CdInPSe (R3m) by DFT-HSE06 => theoretical electronic band gap 1.4 eV
Ce1 Na1 O3 Rb1 (P2_1/m, monoclinic) by DFT-HSE06 => theoretical electronic band gap 4.2 eV
Cd2HgSeTe2 (Cm), (010) surface, 4.5 Å film by N12-SX => theoretical electronic band gap 2.4 eV
ordered Ge0.25Si0.75 (P-4m2, tetragonal), under biaxial strain of -0.75% in the (001) plane by DFT-r2SCAN => theoretical electronic band gap 0.5 eV
Al3 In1 S1 Te5 (Cm, monoclinic), cell parameters taken from InSb3STe5 by DFT-HSE06 => theoretical electronic band gap 1.4 eV
Ba6ZrSe5S3 (Fmm2) by RS-DDH => theoretical electronic band gap 3.4 eV
As1 Rh1 Ti1 (P-62m, hexagonal) by DFT-r2SCAN => theoretical electronic band gap 0.0 eV
Rh1 Ti1 V1 (P2/c, monoclinic), at p = 10 GPa by optB88-vdW => theoretical electronic band gap 0.0 eV
minyulite (KAl2(PO4)2F·4H2O) by DFT-HSE06 => theoretical electronic band gap 7.0 eV
Eu1 Ga1 O6 Te1 (P-31c, trigonal) by DFT-HSE06 => theoretical electronic band gap 3.3 eV
S2 Te1 Zn3 (I2_12_12_1, orthorhombic), under biaxial strain of +2% in the (001) plane by DFT-HSE06 => theoretical electronic band gap 1.8 eV
Mg5 Ti3 (Pmmm, orthorhombic) by DFT-HSE06 (remark: doubtful: it relaxed to a cell whose proportions differ from the given one's by over 8%) => theoretical electronic band gap 0.0 eV
N4S4O2 (P21/c) by DFT-HSE06 => theoretical electronic band gap 2.4 eV
Ba2 Cr1 O6 Ti1 (I4/mmm, tetragonal) by DFT-HSE06 => theoretical electronic band gap 1.4 eV
Cu5(NH3)4(CN)6 (P21/c) by DFT-HSE06 => theoretical electronic band gap 3.0 eV
Li2TaO3 (Fddd) by DFT-HSE06 => theoretical electronic band gap 1.5 eV
In3 Mn1 Sr1 (Pm-3m, cubic) by vdW-DF-cx => theoretical electronic band gap 0.0 eV
Al1 Cr1 Fe1 Sc1 Te6 (P2_1/m, monoclinic) by r2SCAN+rVV10 => theoretical electronic band gap 0.4 eV
SrMnRhGe2 (I-4m2) by DFT-HSE06 => theoretical electronic band gap 0.0 eV
C1 Cl3 F3 Si1 (C2/m, monoclinic), at p = 1 GPa by r2SCAN+D3(BJ) => theoretical electronic band gap 6.7 eV
Li1 P1 Pb1 (R-3m, rhombohedral) by DFT-HSE06 => theoretical electronic band gap 0.4 eV
C28H24N2O4S2 (P-1) by r2SCAN+rVV10 => theoretical electronic band gap 2.8 eV
Al6 B8 O24 Y1 Yb1 (R32, rhombohedral) by DFT-HSE06 => theoretical electronic band gap 4.0 eV
Cs1 Nb1 Se4 Tl2 (I222, orthorhombic) by DFT-HSE06 => theoretical electronic band gap 0.3 eV
orthorhombic GeS (Pnma), sheet, 1 layer by PBE0@PBE => theoretical electronic band gap 3.1 eV [observed: GeS (Pnma): band gap 1.6 eV (nanostructure, 60 layers, absorption edge)]
Mn3 O6 Pa1 (P1, triclinic) by DFT-HSE06 => theoretical electronic band gap 2.5 eV
Cr3 Na3 S8 Si1 (R-3m, rhombohedral) by DFT-HSE06 => theoretical electronic band gap 2.2 eV
Hf4 N3 O1 (Cmmm, orthorhombic) by HSE03+SOC => theoretical electronic band gap 0.0 eV
rock-salt BaTe (Fm-3m) by r2SCANh => theoretical electronic band gap 2.5 eV
In4Se3S (Pm) by vdW-DF-C09 => theoretical electronic band gap 0.3 eV
Cs5Am2S4ICl8 (Immm) by DFT-HSE06 => theoretical electronic band gap 0.9 eV
Ag2 Fe6 Pd1 Pt1 (P4mm, tetragonal), cell parameters taken from Fe6PtPdNi2 by DFT-PBEsol => theoretical electronic band gap 0.0 eV